First-principles data

CrPo2 (space group Pnnm); r2SCAN+rVV10; energy above hull 57 meV/atom; cohesive energy 2.98 eV/atom; states at Fermi level 0.56 per eV per atom; unenhanced Sommerfeld coefficient 3.93 mJ/(mol K²); density 9.01 g/cm³; formation energy with spin-orbit coupling -0.039 eV/atom
Cu$_2$Zn$_3$Ga (space group C2/m, monoclinic); r²SCAN; energy above hull 45 meV/atom; cohesive energy 2.57 eV/atom; states at Fermi level 0.19 per eV per atom; unenhanced Sommerfeld coefficient 2.70 mJ/(mol K²); density 7.98 g/cm³
YIr$_2$ (space group P6$_3$/mmc, hexagonal); r²SCAN; energy above hull 0.0 meV/atom; cohesive energy 6.99 eV/atom; states at Fermi level 0.23 per eV per atom; unenhanced Sommerfeld coefficient 1.59 mJ/(mol K²); density 14.71 g/cm³; formation energy with spin-orbit coupling -0.876 eV/atom [observed: YIr2 (Fd-3m): formation enthalpy = -0.6156 eV/atom (powder, direct synthesis calorimetry at 1473 K)]
SrGaBi (space group Pnma, orthorhombic); r2SCAN+rVV10; energy above hull 71 meV/atom; cohesive energy 3.17 eV/atom; states at Fermi level 0.08 per eV per atom; unenhanced Sommerfeld coefficient 0.57 mJ/(mol K²); density 6.40 g/cm³; formation energy with spin-orbit coupling -0.657 eV/atom
Sc$_2$RhSi$_2$ (space group P4/mbm, tetragonal); r²SCAN; energy above hull 20 meV/atom; cohesive energy 5.61 eV/atom; states at Fermi level 0.57 per eV per atom; unenhanced Sommerfeld coefficient 6.70 mJ/(mol K²); density 4.99 g/cm³
HfCoCuGa (space group F-43m); r²SCAN; energy above hull 86 meV/atom; cohesive energy 4.77 eV/atom; states at Fermi level 0.29 per eV per atom; unenhanced Sommerfeld coefficient 2.76 mJ/(mol K²); density 10.84 g/cm³; formation energy with spin-orbit coupling -0.317 eV/atom
Sc4Ru2CuAl (space group R-3m); r²SCAN; energy above hull 44 meV/atom; cohesive energy 5.04 eV/atom; states at Fermi level 0.51 per eV per atom; unenhanced Sommerfeld coefficient 9.52 mJ/(mol K²); density 5.73 g/cm³
HfCo4B (space group P6/mmm); r²SCAN; energy above hull 127 meV/atom; cohesive energy 5.47 eV/atom; states at Fermi level 0.96 per eV per atom; unenhanced Sommerfeld coefficient 13.62 mJ/(mol K²); density 10.33 g/cm³; formation energy with spin-orbit coupling -0.226 eV/atom
Fe$_2$IrZn (space group P4/mmm, tetragonal); r²SCAN; energy above hull 61 meV/atom; cohesive energy 4.63 eV/atom; states at Fermi level 0.44 per eV per atom; unenhanced Sommerfeld coefficient 4.12 mJ/(mol K²); density 11.8 g/cm³; formation energy with spin-orbit coupling -0.141 eV/atom
Co3In4 (space group R-3m); r²SCAN; energy above hull 146 meV/atom; cohesive energy 3.26 eV/atom; states at Fermi level 0.59 per eV per atom; unenhanced Sommerfeld coefficient 9.73 mJ/(mol K²); density 8.82 g/cm³
DyPo (space group Fm$\bar{3}$m, cubic); r2SCAN+rVV10 (remark: 4f levels left out); energy above hull 74 meV/atom; states at Fermi level 0.63 per eV per atom; unenhanced Sommerfeld coefficient 2.98 mJ/(mol K²); density 10.02 g/cm³; formation energy with spin-orbit coupling -1.007 eV/atom
body-centered tetragonal erbium rhodium boride (ErRh4B4); r²SCAN; energy above hull 21 meV/atom; states at Fermi level 0.52 per eV per atom; unenhanced Sommerfeld coefficient 11.07 mJ/(mol K²); density 9.98 g/cm³